{"compound": "Li₂PtAl", "space_group": "F4̄3m", "measured": "a = 5.996 Å (diffraction)", "method": "DFT-PBEsol", "lattice constant a [Å]": 5.993, "density [g/cm³]": 7.280, "mean distance to the nearest neighbour [Å]": 2.595}
{"compound": "rock-salt titanium monocarbide", "space_group": "Fm3̄m", "system": "under 6 GPa", "measured": "TiC (face-centred cubic, Fm-3m) at ambient pressure: a = 4.329 Å, density 4.93 g/cm³ (298 K)", "method": "DFT-PBEsol", "lattice constant a [Å]": 4.263, "density [g/cm³]": 5.135, "mean distance to the nearest neighbour [Å]": 2.131, "shortest distance from C to its first shell of neighbours [Å]": 2.131, "longest distance from C to its first shell of neighbours [Å]": 2.131, "change in volume [%]": -2.127}
{"compound": "SnSi₄C₅", "space_group": "R3m", "system": "Ga on the Si site (Ga_Si) (site 4 of 4), substituted fraction x = 1/16", "method": "DFT-PBEsol", "lattice constant a [Å]": 3.178, "lattice constant c [Å]": 39.42, "mean distance from the doped site to its 4 nearest neighbours [Å]": 1.999, "change in volume per atom [%]": 0.777}
{"compound": "WMoCSi", "space_group": "P3m1", "method": "DFT-PBEsol", "lattice constant a [Å]": 2.962, "lattice constant c [Å]": 6.501, "density [g/cm³]": 10.76, "mean distance to the nearest neighbour [Å]": 2.277}
{"compound": "Ge₂Si", "space_group": "F222", "system": "biaxially strained by -1% in the (110) plane ({100} in cubic notation)", "method": "DFT-PBEsol", "lattice constant a [Å]": 5.551, "lattice constant b [Å]": 5.643, "lattice constant c [Å]": 16.58}
{"compound": "fluorite-type strontium chloride", "measured": "a = 6.99 Å (CaF2 type), density 3.052 g/cm³ (cubic, 298 K)", "method": "DFT-PBEsol", "lattice constant a [Å]": 6.905, "density [g/cm³]": 3.197, "mean distance to the nearest neighbour [Å]": 2.990}
{"compound": "CsCl-type TiRe", "measured": "a = 3.104 Å (diffraction)", "method": "DFT-PBEsol", "lattice constant a [Å]": 3.082, "density [g/cm³]": 13.28, "mean distance to the nearest neighbour [Å]": 2.669}
{"compound": "wurtzite zinc(II) sulfide", "space_group": "P6₃mc", "system": "-1% [0001] uniaxial strain", "measured": "unstrained ZnS (wurtzite 2H, P63mc): a = 3.818, c = 6.26 Å, density 4.089 g/cm³ (X-ray density)", "method": "DFT-PBEsol", "lattice constant a [Å]": 3.788, "lattice constant c [Å]": 6.140, "density [g/cm³]": 4.242, "mean distance to the nearest neighbour [Å]": 2.312, "shortest distance from Zn to its first shell of neighbours [Å]": 2.312, "longest distance from Zn to its first shell of neighbours [Å]": 2.315}
{"compound": "ScBi₂SbTe₆", "space_group": "Cm", "method": "PBE+D3(BJ)", "lattice constant a [Å]": 20.25, "lattice constant b [Å]": 4.259, "lattice constant c [Å]": 7.455, "density [g/cm³]": 7.023, "mean distance to the nearest neighbour [Å]": 2.966, "β of the conventional cell [°]": 96.67}
{"compound": "carbon (C)", "space_group": "R3̄m", "system": "(0001) biaxial strain, ε = +1.2%", "measured": "unstrained C (fcc): density 3.515 g/cm³", "method": "rev-vdW-DF2", "lattice constant a [Å]": 2.495, "lattice constant c [Å]": 20.31, "density [g/cm³]": 2.186, "mean distance to the nearest neighbour [Å]": 1.440, "shortest distance from C to its first shell of neighbours [Å]": 1.440, "longest distance from C to its first shell of neighbours [Å]": 1.440}
{"compound": "t-zirconium oxide", "measured": "a = 5.11 Å (tetragonal, face-centred fluorite-type cell), density 6.1 g/cm³ (tetragonal)", "method": "DFT-PBEsol", "lattice constant a [Å]": 3.585, "lattice constant c [Å]": 5.178, "density [g/cm³]": 6.149, "mean distance to the nearest neighbour [Å]": 2.074, "shortest distance from O to its first shell of neighbours [Å]": 2.074, "longest distance from O to its first shell of neighbours [Å]": 2.074}
{"compound": "rock-salt RbBr", "space_group": "Fm-3m", "measured": "a = 6.87 Å (NaCl structure), density 3.349 g/cm³ (NaCl structure, 298 K, X-ray density, X-ray diffraction)", "method": "DFT-PBEsol", "lattice constant a [Å]": 6.847, "density [g/cm³]": 3.421, "mean distance to the nearest neighbour [Å]": 3.424, "shortest distance from Br to its first shell of neighbours [Å]": 3.424, "longest distance from Br to its first shell of neighbours [Å]": 3.424}